DFT results

Within r²SCAN, tetragonal La$_{2}$Ir$_{4}$GaP$_{3}$ (#115) is found to have an average volume per atom of 17.3 Å³/atom.

orthorhombic Zr$_{4}$Ru$_{3}$Rh (#47) was studied in r²SCAN, where its average volume per atom equals 17.4 Å³/atom.

orthorhombic Ba$_{3}$Mg$_{2}$Ir$_{4}$ (#38) was studied in GGA-PBEsol, where its average volume per atom equals 24.8 Å³/atom.

monoclinic CrPd$_{3}$Au (#15) (ferromagnetic) was studied in GGA-PBEsol, where its average volume per atom equals 14.8 Å³/atom.

Within r²SCAN, tetragonal Ca$_{3}$ScZn$_{4}$ (#123) is found to have an average volume per atom of 22.6 Å³/atom.

tetragonal SrIr$_{3}$Ga$_{4}$ (#123) was studied in r²SCAN, where its average volume per atom equals 18.4 Å³/atom.

Within r²SCAN, Gd3(BO3)S3 (P-1) is found to have an average volume per atom of 16.9 Å³/atom. As measured, it has a volume of 16.86 Å³/atom (293 K, diffraction).

Within r²SCAN+rVV10, trigonal Zn$_{3}$In$_{2}$Se$_{6}$ (#156) is found to have an average volume per atom of 24.6 Å³/atom.

Within SevenNet-0 (machine-learned potential), tetragonal Sr$_{3}$ScPt$_{4}$ (#123) is found to have an average volume per atom of 23.5 Å³/atom.

Within r²SCAN+rVV10, orthorhombic Sn$_{2}$GeO$_{6}$ (#18) is found to have an average volume per atom of 11.0 Å³/atom.

Within r²SCAN+U, a disordered solid solution of Ba$_{2}$Mn$_{0.25}$Zn$_{0.75}$ReO$_{6}$ (#225) is found to have an average volume per atom of 13.4 Å³/atom.

Within r²SCAN+rVV10, trigonal NaCaRuCl$_{6}$ (#163) is found to have an average volume per atom of 24.2 Å³/atom.